When LaF3 (P-3c1) is measured, the band gap is 9.7 eV. At the rev-vdW-DF2 level, LaF₃ (P6₃/mmc) shows a computed minimum direct band gap of 5.99 eV.
According to r2SCAN+rVV10, ordered In₀.₅Ga₀.₅Se (R3m) has a computed monolayer Eg,dir − Eg of 0.09 eV, a monolayer ionization potential of 6.21 eV, a vacuum level offset ΔE_vac between the two sides of an isolated layer of 0.26 eV, a computed bulk-to-monolayer band-gap widening of 1.17 eV and an isolated-layer net areal moment density m/A of 0 μB per nm².
According to r2SCAN+rVV10, ZnLuCsTe₃ (Cmcm) has a magnetization M of 0.00 μ_B/atom.
According to HSE06+D3, Sb2S2BrCl (Pmn21) has a magnetization M of 0.00 μ_B/atom.
When unstrained BN (adamantine) is measured, the thermal conductivity is 760 W/(m K) (single crystal, 298 K). When unstrained BN (hexagonal, P63/mmc) is measured, the thermal conductivity is 585 W/(m K) (in the basal plane, bulk, boron-10 isotopically enriched) and the thermal conductivity is 1.7 W/(m K) (polycrystal, along c, 298 K, pyrolytic BN, textured). According to DFT-PBEsol, w-BN (+2% equibiaxial strain in (101̄0)) has a lowest ω_opt(Γ) (< 0 if imaginary) of 463.1 cm^-1, an average lattice thermal conductivity at room temperature of 572.0 W/(m K), a κL (⊥ c, 300 K) of 589.4 W/(m K), a lattice thermal conductivity parallel to c (300 K) of 537.0 W/(m K) and an isotopically pure lattice thermal conductivity κ_pure at room temperature, averaged over x, y and z of 1083 W/(m K).
According to PET-OMat-S+D3(BJ) (machine-learned potential), half-Heusler FeNbSb has a mean atomic volume of 17.1 Å3/atom.
In the lab, undoped Sb2SeTe2 (alloy, R-3m) shows a band gap of 0.38 eV (4.2 K, infrared transmission). According to r2SCAN+D3(BJ), Ti replacing Sb (Ti_Sb) (next to 3 Se and 3 Te) in Sb₂SeTe₂ (R3m) (on 1 of 14 sublattice sites) has a computed maximum gap around the Fermi energy of 0.408 eV and a computed occupied-unoccupied gap of 0.000 eV.
At the DFT (r2SCAN) level, Ra3Pd8 (R3m) shows a crystal density of 10.20 g cm⁻³, an energy relative to the most stable decomposition products of 52 meV per atom, a cohesive energy of 3.76 eV atom⁻¹ and a density of states at the Fermi energy of 0.79 per eV per atom.